Simulation summary

r2SCAN meta-GGA gives Mg2RuH6 (No. 12) an energy of formation of -0.4 eV per atom.
DFT (PBE) gives LuIr3Ge2 (No. 191) a density of 14.42 g/cm³, an energy above competing phases of 119 meV/atom, a cohesive energy of 6.13 eV/atom and a states at Fermi level of 0.26 per eV per atom.
r2SCAN meta-GGA gives c-BAs an electronic permittivity by r2SCAN of 9.32.
r2SCAN+U gives FeIF (P42/mmc) a density of 5.08 g/cm³.
r2SCAN meta-GGA gives rhombohedral BaTiO3 (No. 160) (+1.5% biaxial (0001) strain at constant perpendicular cell length) an energy relative to the unstrained cell of 5.251 meV/atom and a mean in-plane stress, positive in tension of 4.611 GPa.
PBE0@PBE gives MgO (Fm-3m) (-1% biaxial strain in the (110) plane) a calculated band gap of 7.3 eV. As measured, unstrained MgO (Fm-3m) has a band gap of 7.8 eV.
r2SCAN meta-GGA gives SrCo2H6 (No. 51) a calculated band gap of 0.0 eV.
DFT (PBEsol) gives InSc2N3 (No. 156) a density of 4.667 g/cm³, a mean distance to the nearest neighbour of 2.100 Å, a lattice constant a of 3.471 Å, a lattice constant c of 8.416 Å and a mean distance from the Sc site to its 4 nearest neighbours of 2.101 Å.
an optimally tuned hybrid (PBE-based) predicts that KCuHfS3 (No. 63) has a tuned share of exact exchange at short range of 22.7 % and a spread of the Wannier function that it's tuned on of 0.70 Å².
r2SCAN meta-GGA gives Zr2WB6 (P6/mmm) (remark: the magnetic order is undecided) a net moment of 0.1 μB per atom.
r2SCAN+rVV10 predicts that the (11-23) surface of KZnP (No. 194) has a surface energy of 0.7 J/m².
WC predicts that fluorite CdF2 (Fm-3m) (at 6 GPa) has a calculated band gap of 3.0 eV. Experimentally, CdF2 (Fm-3m) at ambient pressure has a band gap of 8.0 eV (approximate value).
PET-OMAD-S (machine-learned potential) predicts that RbCuTe (No. 129) (-0.5% (001) biaxial strain) has a lowest optical phonon at the zone centre (negative if imaginary) of -26.61 cm⁻¹.
r2SCAN meta-GGA predicts that Cu4NiO5 (No. 12) has a largest atomic moment of 1.52 μB and a magnetisation of 0.00 T.
r2SCAN meta-GGA gives Cd3PI3 (No. 6) a density of 4.84 g/cm³, an energy above competing phases of -17 meV/atom and a cohesive energy of 2.03 eV/atom.
a calculation of effective masses (r2SCAN on HSE06's structure, without spin-orbit coupling) predicts that α-Ga2O3 has a hole mass in the lightest direction of 1.90 mₑ, a hole mass in the heaviest direction of 1.95 mₑ, a holes' distance to the next band at their edge of 0.22 eV, an electrons' least distance to the next band, among the states near their edge of 3.86 eV and a holes' least distance to the next band, among the states near their edge of 0.05 eV.